| compound | symmetry | expt. | functional | bulk modulus K [GPa] |
|---|---|---|---|---|
| Zr2NTe2 | P-3m1 | - | r2SCAN | 39 |
| α-elemental chromium | - | bulk modulus = 200 GPa (bcc, powder, 300 K, XRD compression curve in DAC) | HSE06 | 89 |
| MgTiCu4In2 | P4/mmm | - | r2SCAN | 107 |
| Sc2Mg2IrIn6 | P4/mmm | - | r2SCAN | 74 |
| Sc3AgIn2 intermetallic | P4/mmm | - | PET-MAD-S 1.6 (machine-learned potential) | 71 |
| MgS2O6 | R3 | - | rVV10 | 19 |
| gallium orthoniobate | I4_1/a | - | r2SCAN | 221 |
| MgRuAs (magnesium ruthenium arsenide) | Pnma | - | r2SCAN | 138 |